Sr2Ba2As2O (space group I4/mmm), T/K = 300 | r2SCAN+rVV10 | frequency below which phonons contribute 50% of κL 36 1/cm | frequency below which phonons contribute 90% of κL 184 1/cm
Rb3ErF6 (space group Fm-3m) | r²SCAN | VB1–VB2 splitting 0.00 eV
ScFeSi (space group I4/mmm) | r²SCAN | ρλ figure of merit along the worst transport axis 16.2 ×10⁻¹⁶ Ω m² | degree of transport spin polarisation -16 %
double perovskite Ca3TeO6 | DD-r2SCANH with spin-orbit coupling | calculated Eg 7.02 eV
1T-HfS2 | rVV10 | mean atomic volume 22.7 Å³ per atom
SbPO4 (space group Pnma) | r2SCAN+rVV10 | minimum P–O interatomic distance 1.53 Å | minimum Sb–O interatomic distance 2.00 Å
TaRb3O4 (space group Pnma) | r²SCAN | net magnetic moment μ 0.00 μB/atom
P63/mmc BN(0001) on R-3 ZnTiO3(0001) | r2SCAN+rVV10 with HSE06 band edges | valence band lineup (film measured from the substrate) -0.502 eV | conduction band lineup (film measured from the substrate) 0.254 eV
hauerite (MnS2) (space group Pa-3) | vdW-DF2 | mean atomic volume 19.9 Å³ per atom [observed: volume 18.76 Å³/atom (diffraction)]
KNaCo2Cl6 (space group C2/c) | r2SCAN+U+rVV10 | EFG tensor eigenvalue Vzz for K 1.33 ×10²¹ V/m² | asymmetry parameter η of the K EFG tensor 0.46 | abs(CQ) for K 1.94 MHz | highest zero-field quadrupole resonance frequency of the K nuclei 1.00 MHz | EFG tensor eigenvalue Vzz for Na -1.08 ×10²¹ V/m² | asymmetry parameter η of the Na EFG tensor 0.20
SnInSe2 (space group R-3m) | r2SCAN+rVV10 | formation energy from the elements -0.47 eV atom⁻¹
MgSn2O5 (space group Cmcm) | HSE | Nv*K* (electrons, HSE06) 1 | effective mass m* of electrons along the axis of smallest mass from the HSE06 hybrid functional 0.30 m_e | HSE06 electron effective mass along the heaviest direction 0.33 m_e | smallest HSE06-calculated vertical energy difference between the electron band and the next band near the CB edge 2.06 eV | assured HSE06 conduction-band complexity factor 1 | assured electron density-of-states effective mass (HSE06) 0.30 m_e
EuCuTeO6 (space group P-31c) | r²SCAN | formation energy from the elements -1.61 eV atom⁻¹
Al3Au2IrHf3 (space group P31m), neutral vacancy on the Au sublattice (V_Au), pure-element reservoirs, 27-atom supercell | r²SCAN | formation enthalpy 3.29 eV
ReMoS3Se (space group P3m1), under an applied pressure of 2 GPa | r²SCAN | spin polarization around the Fermi energy 54.68 % | maximum atom-resolved spin moment 0.742 Bohr magnetons
CrBaO4 (space group Cmcm) | r²SCAN | formation energy from the elements -2.55 eV atom⁻¹ [observed: CrBaO4 (Pnma): formation enthalpy -1428 kJ/mol, or -2.4667 eV/atom (298 K)]
monoclinic HfO2 (space group P21/c), Lu–F defect pair (Lu_Hf–F_i) | PBE0 (remark: the host may rearrange around Lu_Hf–F_i(-1); Lu_Hf–F_i can rearrange into a lower defect) | (1-/2-) level relative to the valence band maximum 2.01 eV
MnTaY2Si2 (space group P-4m2) | r²SCAN | density of states at the Fermi level 0.44 per eV per atom
Hf3GeO8 (space group P-43m) | HSE | calculated Eg 6.10 eV
HgZnS2 (space group P3m1) | HSE | lowest zone-centre optic mode frequency (negative when imaginary) 24.59 1/cm
CrB-type VB, uniaxial strain ∥ [010]: -2.4% | WC | mean atomic volume 8.8 Å³ per atom [observed: unstrained VB (Cmcm): volume 9.43 Å³/atom (diffraction)]
RuHfSi (space group P-6m2) | r2SCAN+SOC | formation energy from the elements -0.72 eV atom⁻¹
Hg4Cd4S7Se (space group P3m1) | r²SCAN | lowest zone-centre optic mode frequency (negative when imaginary) 14.86 1/cm
RhScGe (space group P4/nmm) | r²SCAN | bare conduction-electron plasma energy Ep 3.12 eV | smallest principal Drude plasma energy ħω_p 2.77 eV | position of the lowest plasmon resonance 15.48 eV | solar absorptance of an opaque sample 48 % | luminous transmittance of a 10 nm thick film 21 % | energy width ΔE of the hyperbolic window 0.00 eV